Formula & Space group & Case & Theory & Remark & Result & measured \\
\hline
SrGd2PtO5 & P4/mbm & - & r²SCAN & - & magnitude of ms(Gd) with SOC 6.80 μB & - \\
orthorhombic LaFeO3 & Pnma & at 300 K & r²SCAN+U & - & κ_lat (a axis) 4.4 W m⁻¹ K⁻¹; κph ∥ b 4.9 W m⁻¹ K⁻¹; lattice thermal conductivity along [001] 5.5 W m⁻¹ K⁻¹ & - \\
Sb2TeSe2(0001) with a Gd2O3(110) overlayer & - & - & r²SCAN+rVV10 & - & work of separation W_sep 0.44 J m⁻²; closest atomic contact across the interface 2.60 Å & - \\
VRh3 & Pm-3m & Sb substituting for V, 1 in 8 & MN12-SX & - & density of states N(E) averaged over approximately EF ± 0.4 eV 0.351 states/eV per atom & - \\
trigonal ordered Ba0.5Ca0.5AuSn & #164 & - & r²SCAN & - & perceptual lightness L* 77; a* value -6; CIELAB b* 3; metric chroma C*ab 6 & - \\
defect chalcopyrite CdIn2Te4 & I-4 & - & r²SCAN+rVV10 & without LO-TO splitting & highest-frequency Γ mode without LO–TO splitting 177 cm⁻¹ & CdIn2Te4 (I-42m): highest zone-centre phonon 169 cm⁻¹ (infrared reflectivity) \\
trigonal HgGeSe & #156 & (11-20) face, 7.9 Å thick film & HSE06 & - & theoretical minimum direct band gap 1.155 eV & - \\
orthorhombic BaRh2B2 & #70 & - & r²SCAN & - & Ba 5p orbital occupancy per atom 5.9; normalized first moment of the occupied Ba 5p projected density of states about EF -13.26 eV; Rh 4d orbital occupancy per atom 8.2; normalized first moment of the occupied Rh 4d projected density of states about EF -3.36 eV; B 2p orbital occupancy per atom 2.4; normalized first moment of the occupied B 2p projected density of states about EF -3.51 eV & - \\
orthorhombic Hf6Fe5Zn & #71 & - & r²SCAN & - & Hf 5d PDOS at EF (states/eV/Hf atom) 0.43; Fe 3d PDOS at EF (states/eV/Fe atom) 0.47; Zn 3d PDOS at EF (states/eV/Zn atom) 0.019 & - \\
monoclinic CaYBiSe4 & #10 & - & r²SCAN+rVV10 & without LO-TO splitting & highest-frequency Γ mode without LO–TO splitting 217 cm⁻¹ & - \\
Pm-3m TiIr3(100) on I41/amd Sn(100) & - & - & r²SCAN+rVV10 & - & work of separation W_sep 3.78 J m⁻²; closest atomic contact across the interface 2.64 Å; contact potential difference 1.11 eV & - \\
triclinic C9H6EuN3O7 & #2 & - & r²SCAN+rVV10 & - & B/G ratio 2.14; longitudinal wave speed cL 4.12 km/s; S-wave velocity VS 2.21 km/s; mean sound speed 2.47 km/s; θ_Debye 337 K; κ_min 1.0 W m⁻¹ K⁻¹ & - \\
Ca2ZnAl & P4/mmm & - & r²SCAN & - & magnitude of CQ(Zn) 3.67 MHz; max. NQR freq. (Zn) 1.10 MHz; electric field gradient (EFG) Vzz at aluminum nuclei -1.42 ×10²¹ V/m²; Al-site field-gradient asymmetry parameter 0.00; magnitude of CQ(Al) 5.04 MHz; max. NQR freq. (Al) 1.51 MHz & - \\
tetragonal NiPtTaO6 & #102 & - & r²SCAN+U & - & incompressibility 205 GPa & - \\
tetragonal CaAgAl6 & #123 & - & r²SCAN & - & average interband ε₂ between 800 and 2500 nm 31 & - \\
monoclinic YBiSe3 & #11 & conduction-band electrons & HSE06+SOC & - & maximum PF/τ at 300 K 3.7 ×10¹⁰ W/(m K² s); maximum PF/τ at 600 K 10 ×10¹⁰ W/(m K² s); maximum PF/τ at 900 K 15 ×10¹⁰ W/(m K² s) & - \\